Calculations on In2BiS4 (Imma) with r²SCAN yield a unit-cell parameter a of 7.933 angstrom, a cell parameter along the b axis of 8.105 angstrom, a cell parameter along the c axis of 11.32 angstrom, a density of 5.172 g cm⁻³, a mean NN distance of 2.634 angstrom and an avg. distance from S to its 4 NNs of 2.720 angstrom. Calculations on Hf2TcAl (P4/mmm) with r2SCAN with the coupling to phonons yield a γ (r2SCAN) of 2.49 mJ/(mol K²). Calculations on AgAlS2 (P3m1) (+1% biaxial strain parallel to (10-10)) with B1WC yield a calculated band-gap energy of 2.67 eV. In the lab, unstrained AgAlS2 (chalcopyrite, I-42d) shows a band gap of 3.13 eV. With r2SCAN+rVV10, we obtain for Sn(SCN)2 (P-1) an average second-order on-site IFC of Sn atoms of 103 N/m, an average second-order on-site IFC of C atoms of 754 N/m, an average second-order on-site IFC of N atoms of 602 N/m and an average second-order on-site IFC of S atoms of 226 N/m. With r2SCAN+U, we obtain for Fe2P2O7 (P-1) a mean atoms-in-molecules (AIM) charge on Fe of 1.55 e, a mean atoms-in-molecules (AIM) charge on P of 3.90 e and a mean atoms-in-molecules (AIM) charge on O of -1.56 e. With r2SCAN+rVV10, we obtain for a-Ta2O5-Bi2O3-TiO2-BaO (molar ratio 47.2:15.4:26:11.4) (remark: a learned potential made the glass; this method failed its lab check; its conductivities tend to be low) an Allen-Feldman thermal conductivity at 300 K of 0.647 W/(m K) and a thermal diffusivity D at T = 300 K of 0.294 mm²/s. With r2SCAN+rVV10, we obtain for the Mössbauer signal from 119Sn nuclei in SrSnSb2 (I4/mcm) a Sn Mössbauer shift δ (w.r.t. CaSnO3 or SnO2) of 2.12 mm/s, a Sn quadrupole splitting of -0.03 mm/s, a tin electric field gradient (Vzz) of 0.40 ×10²¹ V/m² and an EFG asymmetry parameter η at the Sn site of 0.00. With r2SCAN+U, we obtain for V4O9 (Pnma) a reflectance at 450 nm of 18 %, a reflectance at 550 nm of 19 %, a reflectance at 633 nm of 16 % and a reflectance at 650 nm of 16 %. With GGA-PBEsol, we obtain for a neutral vacancy on the carbon sublattice (VC) in Nb2InC MAX phase (P6_3/mmc) (32-atom host supercell) an average outward relaxation of the first-neighbor shell around the defect of -0.025 angstrom and a maximum host-atom displacement of 0.043 angstrom. With DFT-LDA, we obtain for CaZnAgGa (F-43m) a formation energy per atom of -0.22 eV/atom. Calculations on InAl2PSb2 (Imm2) with PET-OMat-S (machine-learned potential) yield a volume of 28.6 Å³/atom. With r²SCAN, we obtain for PuPd2GeSi (I4mm) a NN Ge–Si separation of 2.39 angstrom, a NN Pd–Si separation of 2.44 angstrom and a NN Pu–Ge separation of 3.19 angstrom. Calculations on a (110) thin film of IrIn2 (about 9 Å thick, with magnesium in place of the outermost indium) with GGA-PBEsol yield a workfunction of 3.93 eV. Calculations on K2(OH)Br (P2_1/m) with r²SCAN yield a frequency of the highest phonon mode of 3764 1/cm, a highest long-wavelength LO phonon frequency ωLO of 3764 1/cm, an average phonon frequency of 431 1/cm, a Debye temperature from the first moment of the phonon density of states of 826 K, a widest phononic band gap of 3161 1/cm and an energy of zero-point lattice vibrations of 80.1 meV/atom. With r2SCAN+rVV10, we obtain for RbLuSe2 (R-3m) (600 K) a cutoff frequency for 50% of the phonon heat transport of 50 1/cm and a cutoff frequency for 90% of the phonon heat transport of 101 1/cm. With r²SCAN, we obtain for ScMgRuPt (F-43m) a CIELAB lightness of 75, a redness (a*) of 3, a CIE 1976 b* coordinate of 5 and a C* (CIELAB color) of 6. Calculations on In4P3As (P-43m) with DFT-LDA (remark: doubtful: it includes the strain energy of another functional's geometry) yield a formation energy per atom of -0.20 eV/atom. With r2SCAN+rVV10, we obtain for monolayer MoSi2N4 on Zn(0001) an ideal work of separation (unrelaxed) of 0.362 J m-2, an interfacial spacing of 3.407 angstrom, a WF of the contact of 4.187 eV and a change in vacuum level upon adsorption of the 2D material of -0.353 eV. Calculations on Ga3AlN3P (P3m1) with HSE yield a frequency of the lowest Γ-point optical mode (negative values denote imaginary frequencies) of 86.91 1/cm. Calculations on BiFeO (C2/m) with r²SCAN yield a density of 8.58 g cm⁻³, an E_hull (compound itself excluded from the hull) of 242 meV/atom, a cohesive energy of 3.97 eV/atom and a DOS at EF of 0.30 per eV per atom. Calculations on (O2)Bi2F7 (C2/m) with r2SCAN+rVV10 yield an O spin moment magnitude (with SOC) of 0.50 Bohr magnetons. Calculations on Rh2CoAl (Fm-3m) with r²SCAN yield a cohesive energy of 5.34 eV/atom and a density of 9.32 g cm⁻³. With r2SCAN+rVV10, we obtain for Pnma PdGe(101) on P63/mmc LaSeF(0001) a closest atomic contact across the interface of 2.50 angstrom and a potential step due to the interface dipole of -0.0111 eV. Calculations on Sc2CSe (P6_3/mmc) with r²SCAN yield a Sc 3d PDOS per atom integrated over occupied states of 1.7, a C 2p PDOS per atom integrated over occupied states of 3.6, an EF-referenced center of mass of the occupied C 2p partial DOS of -1.83 eV, a Se 4p PDOS per atom integrated over occupied states of 4.8 and an EF-referenced center of mass of the occupied Se 4p partial DOS of -3.59 eV. With GGA-PBEsol, we obtain for Ta3Al5 (Cmmm) an intrinsic resistivity at 300 K of 22.3 uOhm cm. Calculations on LiNpI6 (P-31m) with r2SCAN+rVV10 yield an electron effective mass in the ab plane of 1.7 mₑ and a me*[001] of 2.6 mₑ. Calculations on a substitutional tellurium impurity at the antimony site (TeSb) in MgAgSb (I-4c2) with HSE (remark: further charges may be stable) yield a (+/0) thermodynamic transition level above the valence band edge of 0.30 eV and a donor ionization energy (+/0) of 0.00 eV. Calculations on a (11-1)-oriented surface of Li16Zn8Al16Se37S2 (P1) with r2SCAN+rVV10 yield a surface energy γ of 0.68 J m-2. Calculations on CaCu5-type EuCu5 with r²SCAN yield a saturation magnetization of 0.93 T and an electron spin polarisation at εF of 22 %. In experiments on EuCu5 (P6/mmm), the saturation moment per atom is 1.167 μB (single crystal, 2 K, saturation magnetisation). Calculations on Al6NP2As3 (P3m1) with r²SCAN yield a harmonic average of the effective mass of holes over crystal directions of 0.330 mₑ. With GGA-PBEsol, we obtain for KAlPH (P6_3mc) (remark: doubtful) a harmonic average of the effective mass of holes over crystal directions of 2.145 mₑ. With r²SCAN, we obtain for CaAsF5 (P21/c) a hole eff. mass (8° from bc-plane normal) of 5.1 mₑ, a hole eff. mass (b direction) of 7.2 mₑ and a hole effective mass at 8° from the c axis of 8.1 mₑ.